Calculated properties

formula, space group, system, observed, functional, remark, result
FeCoAl2, Pmma, "Sn substituting for Al (next to 2 Co and 6 Fe), 1 in 16", -, LDA, -, density of states N(E) averaged over approximately E_F ± 0.4 eV 0.799 states/eV per atom; spin polarization near the Fermi level -26.19 %
NbRu4Y3, No. 123, "Ni at the Ru position (Ni_Ru) (8-fold site), substituted fraction x = 1/16", -, r2SCAN+rVV10, -, density of states N(E) averaged over approximately E_F ± 0.4 eV 0.446 states/eV per atom
LaRhScSi2, No. 119, "Al at the Si position (Al_Si), substituted fraction x = 1/10", -, r2SCAN+SOC, -, density of states N(E) averaged over approximately E_F ± 0.4 eV 0.415 states/eV per atom
Al2Au4MgY, No. 166, "neutral missing Al atom (V_Al), simulation box of 32 atoms", -, r2SCAN, -, density of states N(E) averaged over approximately E_F ± 0.4 eV 0.355 states/eV per atom
CuGaGeZr, No. 129, "neutral H interstitial defect (H_i), simulation box of 32 atoms", -, PBEsol, -, density of states N(E) averaged over approximately E_F ± 0.4 eV 0.436 states/eV per atom
O6OsRhSr2, No. 148, -, -, WC, -, density of states N(E) averaged over approximately E_F ± 0.4 eV 0.383 states/eV per atom; spin polarization near the Fermi level 25.11 %; maximum spin magnetic moment on a single atom 1.506 μB
Ni4P2O9, Pnma, -, -, vdW-DF, -, density of states N(E) averaged over approximately E_F ± 0.4 eV 0.286 states/eV per atom; spin polarization near the Fermi level -24.60 %; maximum spin magnetic moment on a single atom 1.632 μB
F6GaTi, No. 148, "Co at the Ti position (Co_Ti), substituted fraction x = 1/4", -, PBEsol, -, density of states N(E) averaged over approximately E_F ± 0.4 eV 0.434 states/eV per atom; spin polarization near the Fermi level 50.54 %; net μ_spin per cell 4.928 μB; maximum spin magnetic moment on a single atom 2.609 μB
Pb3S2Te4Zn3, No. 99, constrained to the Pb3Cd3S2Te4 lattice, -, WC, -, density of states N(E) averaged over approximately E_F ± 0.4 eV 0.335 states/eV per atom
IrO2, Pa-3, "H substituting for O, 3.12% H", -, PBEsol, -, density of states N(E) averaged over approximately E_F ± 0.4 eV 0.581 states/eV per atom
In3Sr5, No. 69, -, -, TASK, -, density of states N(E) averaged over approximately E_F ± 0.4 eV 0.790 states/eV per atom
Sn2Ge9C, P3m1, -, -, PBEsol, -, density of states N(E) averaged over approximately E_F ± 0.4 eV 0.147 states/eV per atom
Co3CuNb2, No. 166, "neutral missing Co atom (V_Co), simulation box of 24 atoms", -, HSE06, "doubtful: the cells may be in different spin or electronic states, so their differences needn't come from the stated change", density of states N(E) averaged over approximately E_F ± 0.4 eV 0.540 states/eV per atom; net μ_spin per cell 26.33 μB
Ba4As, Pm-3m, "Ge substituting for As, 25% Ge", -, rev-vdW-DF2, doubtful, density of states N(E) averaged over approximately E_F ± 0.4 eV 1.162 states/eV per atom
AsNiSe, No. 31, -, -, r2SCAN, -, density of states N(E) averaged over approximately E_F ± 0.4 eV 0.495 states/eV per atom; highest Gamma-point phonon wavenumber of the calculated cell 256.9 cm^-1
CoGeSi, No. 62, +2% uniaxial strain parallel to [010], -, N12, -, density of states N(E) averaged over approximately E_F ± 0.4 eV 0.587 states/eV per atom; strain energy 2.282 meV per atom; longitudinal stress in uniaxial tension (+) or compression (−) 2.725 GPa
As2BiSb, No. 160, "S at the As position (S_As) (next to 3 Sb), substituted fraction x = 1/14", -, SCAN+rVV10, -, density of states N(E) averaged over approximately E_F ± 0.4 eV 0.273 states/eV per atom
Ge3Mn5, No. 229, -, "Ge3Mn5 (hexagonal D8_8 Mn5Si3-type, P63/mcm): ordered moment 2.6 μB (for Mn, magnetometry)", LDA, -, density of states N(E) averaged over approximately E_F ± 0.4 eV 1.109 states/eV per atom; spin polarization near the Fermi level -14.94 %; maximum spin magnetic moment on a single atom 2.193 μB
CoScZnZr, No. 216, "Hf at the Zr position (Hf_Zr), dopant: Hf, 25%", -, rSCAN, -, density of states N(E) averaged over approximately E_F ± 0.4 eV 0.713 states/eV per atom
Ga2Rh2Sr, No. 139, -, -, HSE06, -, density of states N(E) averaged over approximately E_F ± 0.4 eV 0.254 states/eV per atom
C4O3Ti8, No. 12, "neutral missing Ti atom (V_Ti) (next to 2 C and 3 O), simulation box of 30 atoms", -, r2SCAN, -, density of states N(E) averaged over approximately E_F ± 0.4 eV 0.403 states/eV per atom
Ni, Fm-3m, -, "ordered moment 0.6 μB (fcc, for Ni, 0 K, neutron diffraction)", PBEsol+SOC, -, density of states N(E) averaged over approximately E_F ± 0.4 eV 1.520 states/eV per atom; maximum spin magnetic moment on a single atom 0.646 μB; largest orbital moment magnitude on any atom 0.045 μB
Al5Co6Ga, No. 65, +0.5% (001) biaxial strain, -, PBEsol, -, density of states N(E) averaged over approximately E_F ± 0.4 eV 0.522 states/eV per atom; strain energy 0.604 meV per atom; mean biaxial stress (tension positive) 1.582 GPa
Mg2RhIn3, R-3m, -, -, r2SCAN+SOC, -, density of states N(E) averaged over approximately E_F ± 0.4 eV 0.351 states/eV per atom
Cu5Ni, No. 12, -, -, HSE06, -, density of states N(E) averaged over approximately E_F ± 0.4 eV 0.289 states/eV per atom
Mo2NbPtTe8, No. 10, -, -, LDA, -, density of states N(E) averaged over approximately E_F ± 0.4 eV 0.707 states/eV per atom
CP2Si, No. 31, -, -, PBEsol, -, density of states N(E) averaged over approximately E_F ± 0.4 eV 0.145 states/eV per atom
Hf4SSe9V, No. 156, constrained to the Hf4ZrSSe9 lattice, -, r2SCAN+D3(BJ), -, density of states N(E) averaged over approximately E_F ± 0.4 eV 0.203 states/eV per atom; spin polarization near the Fermi level 69.89 %; maximum spin magnetic moment on a single atom 1.538 μB
B3CPt8, No. 123, -, -, PBEsol+SOC, -, density of states N(E) averaged over approximately E_F ± 0.4 eV 0.344 states/eV per atom
Ag2BaF8Ir, No. 10, -, -, optPBE-vdW, -, density of states N(E) averaged over approximately E_F ± 0.4 eV 0.505 states/eV per atom; spin polarization near the Fermi level -33.44 %; maximum spin magnetic moment on a single atom 0.581 μB
MoB2 (molybdenum diboride), No. 194, constrained to the CrB2 lattice, -, rSCAN, -, density of states N(E) averaged over approximately E_F ± 0.4 eV 0.196 states/eV per atom
ReTi2V9, No. 65, +3% (010) biaxial strain, -, PBEsol, -, density of states N(E) averaged over approximately E_F ± 0.4 eV 1.518 states/eV per atom; strain energy 14.34 meV per atom; mean biaxial stress (tension positive) 4.872 GPa